[r2SCAN meta-GGA] TiNi4P2 (P42/mnm): titanium site moment = 0.29 Bohr magnetons, nickel site moment = 0.09 Bohr magnetons
[r²SCAN+rVV10] amorphous Zn42Ge25In17Al16 oxide (remark: a learned potential made the glass; this method failed its lab check; its conductivities tend to be low): thermal conductivity (Allen-Feldman, 100 K) = 0.417 W/mK, thermal conductivity (Allen-Feldman, 150 K) = 0.543 W/mK, thermal conductivity (Allen-Feldman, 200 K) = 0.627 W/mK, thermal conductivity (Allen-Feldman, 250 K) = 0.684 W/mK, thermal conductivity (Allen-Feldman, 400 K) = 0.775 W/mK, thermal conductivity (Allen-Feldman, 500 K) = 0.803 W/mK
[PBE0] MgO (Fm-3m), F on O's site next to a vacancy of O: (3+/2+) defect level above the top of the valence band = 2.54 eV, (2+/+) defect level above the top of the valence band = 3.67 eV
[HSE06 hybrid DFT] Cu2IrO5 (C2/c): largest sphere-integrated Cu moment magnitude = 0.93 Bohr magnetons, largest sphere-integrated O moment magnitude = 0.25 Bohr magnetons, largest sphere-integrated Ir moment magnitude = 0.17 Bohr magnetons
[r2SCAN meta-GGA] La2CoGa6 (Fm-3m), (110) surface plane, terminated by 2 Ga over La2CoGa2: γ_surf = 1.09 J/m²
[r2SCAN meta-GGA] Ca2Pt2Ga3Sn (Cm) (remark: metallic, and in good metals electrons carry most of the heat): bulk/shear modulus ratio = 1.88, longitudinal wave speed c_L = 3.93 km/s, shear sound velocity = 2.19 km/s, average sound velocity = 2.44 km/s, Debye temperature (Θ_D) = 268 K, minimum lattice thermal conductivity = 0.63 W/mK
[GGA-PBEsol] Nb3C2 (R-3c), (0001) surface plane, slab thickness = 7.5 Å: γ_surf = 3.57 J/m²
[PET-OMAD-S (machine-learned potential)] ordered Cs1.5Rb0.5Se (P-4m2): lowest Γ-point phonon frequency excluding acoustic modes (imaginary reported as negative) = 37.19 cm-1
[GGA-PBEsol] NaLi2S9 (Imm2): bulk modulus B_0 = 24 GPa
[r²SCAN+rVV10] C8H8AgN3O3 (P-1): single-crystal elastic constant C45 = 1.1 GPa, single-crystal elastic constant C46 = -1.0 GPa, single-crystal elastic constant C56 = -0.7 GPa
[r²SCAN+rVV10] C20H28Cu3N4O16 (P-1): number of electrons in occupied 2p states per C atom = 2.5, centre of gravity of the occupied C 2p states with respect to the top of the valence band = -6.01 eV, number of electrons in occupied 2p states per O atom = 4.8, centre of gravity of the occupied O 2p states with respect to the top of the valence band = -4.73 eV
[a hybrid's calculation of manganese's light (HSE06 ΔSCF on r²SCAN+U's structure, scaled to measurement)] CaTe2O5 (P2_1/c): Mn²⁺ photoluminescence (PL) energy = 2.07 eV
[r2SCAN meta-GGA] CoPt6In (P4/mmm): net magnetic moment μ = 0.45 μ_B/atom
[r2SCAN meta-GGA] BaSr2Al2Sn2 (Immm): T_c (μ* = 0.10) = 0.16 K, T_c (μ* = 0.16) = 0.00 K
[HSE06 hybrid DFT] glassy Ga2O3, substitutional P on the Ga site (P_Ga), arithmetic mean over sites (remark: this method missed its lab check; a learned potential made the glass): vertical CTL (0 → +1) vs. VBM = 0.53 eV, vertical transition level (0 → +1), depth below the conduction band minimum = 3.23 eV, vertical CTL (-1 → 0) vs. VBM = 2.32 eV, vertical transition level (-1 → 0), depth below the conduction band minimum = 1.43 eV
[r2SCAN meta-GGA] Np2Rh3Pt3 (Pmmm): volume = 17.0 Å³ per atom
[r²SCAN+rVV10] ordered CdGeAs1.5P0.5 (C2): average atomic basin volume of cadmium from Bader analysis = 22.4 Å^3, average atomic basin volume of germanium from Bader analysis = 18.7 Å^3, average atomic basin volume of arsenic from Bader analysis = 28.4 Å^3, average atomic basin volume of phosphorus from Bader analysis = 26.2 Å^3
[DD-r²SCANH] NdAlO3 (Imma) (remark: 4f levels left out): theoretical electronic band gap = 6.20 eV
[r2SCAN meta-GGA] Y6Tl2N (Fm-3m): elastic shear modulus = 40 GPa, Young's modulus (Y) = 100 GPa
[r2SCAN meta-GGA] Ti2Ta2Rh (I4/mmm): volume = 16.4 Å³ per atom
[r2SCAN meta-GGA] Ba5Bi2O9(O2) (C2): DOS effective mass m_d* of the conduction band = 1.1 m_e, effective density of states at the conduction band edge at 300 K = 2.7e+19 cm^-3, energy of the next conduction band above the lowest one = 0.07 eV, hole effective mass = 5.8 m_e, hole density-of-states effective mass = 6.4 m_e, effective density of states in the valence band at 300 K = 4e+20 cm^-3
[r2SCAN meta-GGA] AgTiMoO6 (P1): largest spin magnetic moment in an atom-centered sphere = 0.40 Bohr magnetons
[r2SCAN meta-GGA] MgCuAgAl (F-43m): Cu–Al nearest-neighbor distance = 2.71 Å, Mg–Ag nearest-neighbor distance = 2.71 Å, Mg–Cu nearest-neighbor distance = 2.71 Å
[r2SCAN meta-GGA] orthorhombic ZnSiN2 (Pna21): elastic shear modulus = 128 GPa, Young's modulus (Y) = 319 GPa